First-principles data

formula & space group & experiment & functional & calculated band gap [eV] \\
\hline
Sr$_2$Fe$_2$O$_5$ & I4/mmm & Sr2Fe2O5 (Ima2): band gap = 2.0 eV (film, optical transmission edge) & r2SCAN & 0.83 \\